{"compound": "tetragonal CoNiP", "space_group": "P4/nmm", "system": "+3% biaxial strain in the (100) plane, other dimensions held", "method": "PBEsol+DMFT", "electronic heat capacity coefficient γ [mJ/(mol K²)]": 1.746}
{"compound": "tetragonal RhAl7", "space_group": "P4/mmm", "method": "PBEsol+DMFT", "electronic heat capacity coefficient γ [mJ/(mol K²)]": 6.352}
{"compound": "1T-VS2", "space_group": "P-3m1", "method": "PBEsol+DMFT", "electronic heat capacity coefficient γ [mJ/(mol K²)]": 9.957}
{"compound": "HfTiSSe2Te", "space_group": "Pm", "system": "+6.75% shear strain between [001] and [010]", "method": "PBEsol+DMFT", "remark": "doubtful: the cells may differ in a second way, such as a distortion that only some of them made, so their differences needn't come from the stated change", "electronic heat capacity coefficient γ [mJ/(mol K²)]": 1.128}
{"compound": "rhombohedral Co3PtCu3", "space_group": "R3m", "method": "PBEsol+DMFT", "electronic heat capacity coefficient γ [mJ/(mol K²)]": 134.47}
{"compound": "tetragonal SrRuO3", "space_group": "I4/mcm", "system": "+2% uniaxial strain along [001]", "method": "PBEsol+DMFT", "electronic heat capacity coefficient γ [mJ/(mol K²)]": 38.280, "experimental value": "unstrained SrRuO3 (Pnma): Sommerfeld coefficient = 33 mJ/(mol K²)"}
{"compound": "trigonal Co3AuAl4", "space_group": "P3m1", "method": "PBEsol+DMFT", "electronic heat capacity coefficient γ [mJ/(mol K²)]": 56.104}
{"compound": "orthorhombic ScFeC2", "space_group": "Amm2", "system": "+1.6% biaxial strain in the (001) plane, other dimensions held", "method": "PBEsol+DMFT", "electronic heat capacity coefficient γ [mJ/(mol K²)]": 14.576}
{"compound": "orthorhombic Zr2Co2Al", "space_group": "Immm", "system": "(100) face, 6.0 Å film", "method": "PBEsol+DMFT", "electronic heat capacity coefficient γ [mJ/(mol K²)]": 13.945}
{"compound": "ScPtRhZn", "space_group": "I-4m2", "method": "PBEsol+DMFT", "electronic heat capacity coefficient γ [mJ/(mol K²)]": 4.892}
{"compound": "La3RhAl3Sn2", "space_group": "P-62m", "system": "(10-10) surface, 12.9 Å film", "method": "PBEsol+DMFT", "electronic heat capacity coefficient γ [mJ/(mol K²)]": 13.293}
{"compound": "rhombohedral VTa2NbC4", "space_group": "R3m", "method": "PBEsol+DMFT", "electronic heat capacity coefficient γ [mJ/(mol K²)]": 8.920}
{"compound": "TiCo2Si6", "space_group": "P-3m1", "method": "PBEsol+DMFT", "electronic heat capacity coefficient γ [mJ/(mol K²)]": 8.208}
{"compound": "IrRh2In4", "system": "(10-11)-oriented slab, about 8 Å thick (on the ordered crystal's own axes), with Al for the outermost In", "method": "PBEsol+DMFT", "electronic heat capacity coefficient γ [mJ/(mol K²)]": 8.610}
{"compound": "trigonal ordered Hf0.5Ti0.5SeTe", "space_group": "P3m1", "system": "at 1.5 GPa", "method": "PBEsol+DMFT", "electronic heat capacity coefficient γ [mJ/(mol K²)]": 2.400}
{"compound": "tetragonal La2PdPtGe2N2", "space_group": "P-4m2", "method": "PBEsol+DMFT", "electronic heat capacity coefficient γ [mJ/(mol K²)]": 6.832}
{"compound": "FeIr3", "space_group": "Pm-3m", "method": "PBEsol+DMFT", "remark": "not the ground state", "electronic heat capacity coefficient γ [mJ/(mol K²)]": 14.612}
{"compound": "tetragonal BaTaRuAs2", "space_group": "I-4m2", "method": "PBEsol+DMFT", "electronic heat capacity coefficient γ [mJ/(mol K²)]": 7.860}
{"compound": "bcc Mo", "system": "+0.8% biaxial strain in the (111) plane", "method": "PBEsol+DMFT", "electronic heat capacity coefficient γ [mJ/(mol K²)]": 1.551, "experimental value": "unstrained Mo (Im-3m): Sommerfeld coefficient = 1.83 mJ/(mol K²) (natural isotopic composition)"}
{"compound": "AuNiSb", "space_group": "F-43m", "system": "(110) surface, 4.2 Å film", "method": "PBEsol+DMFT", "electronic heat capacity coefficient γ [mJ/(mol K²)]": 7.467}
{"compound": "tetragonal LaCoGe3", "space_group": "I4mm", "method": "PBEsol+DMFT", "electronic heat capacity coefficient γ [mJ/(mol K²)]": 5.135, "experimental value": "Sommerfeld coefficient = 4.4 mJ/(mol K²)"}
{"compound": "tetragonal SrCo2Ga2", "space_group": "P4/nmm", "system": "(100) face, 4.2 Å film", "method": "PBEsol+DMFT", "electronic heat capacity coefficient γ [mJ/(mol K²)]": 42.390}
{"compound": "Ta12RhAuSb2", "space_group": "Pmm2", "method": "PBEsol+DMFT", "electronic heat capacity coefficient γ [mJ/(mol K²)]": 30.16}
{"compound": "tetragonal Fe2PtPdSiGe", "space_group": "P4mm", "method": "PBEsol+DMFT", "electronic heat capacity coefficient γ [mJ/(mol K²)]": 158.94}
{"compound": "CoPt2Pd2", "space_group": "I4/mmm", "system": "at 10 GPa", "method": "PBEsol+DMFT", "electronic heat capacity coefficient γ [mJ/(mol K²)]": 42.425}
{"compound": "tetragonal HfRhPtZn", "space_group": "I-4m2", "method": "PBEsol+DMFT", "electronic heat capacity coefficient γ [mJ/(mol K²)]": 2.632}
{"compound": "tetragonal Co4NiAl3", "space_group": "P4mm", "system": "+1.12% shear strain between [001] and [100]", "method": "PBEsol+DMFT", "electronic heat capacity coefficient γ [mJ/(mol K²)]": 158.48}
{"compound": "tetragonal PdNi2Ga", "space_group": "P4/mmm", "method": "PBEsol+DMFT", "electronic heat capacity coefficient γ [mJ/(mol K²)]": 25.712}
{"compound": "MnFeCoNi", "space_group": "R3m", "system": "+1.5% biaxial strain in the (0001) plane", "method": "PBEsol+DMFT", "electronic heat capacity coefficient γ [mJ/(mol K²)]": 40.92}
{"compound": "Ta3VW4", "space_group": "P4/mmm", "method": "PBEsol+DMFT", "electronic heat capacity coefficient γ [mJ/(mol K²)]": 15.144}
{"compound": "rutile RuO2", "system": "+0.5% uniaxial strain along [100]", "method": "PBEsol+DMFT", "electronic heat capacity coefficient γ [mJ/(mol K²)]": 13.569, "experimental value": "RuO2 (P42/mnm): Sommerfeld coefficient = 5.13 mJ/(mol K²) (from 1.1 to 10 K, from the heat capacity, on a single crystal)"}
{"compound": "orthorhombic La2CoPtGe4", "space_group": "Amm2", "system": "(010) face, 4.3 Å film", "method": "PBEsol+DMFT", "electronic heat capacity coefficient γ [mJ/(mol K²)]": 14.128}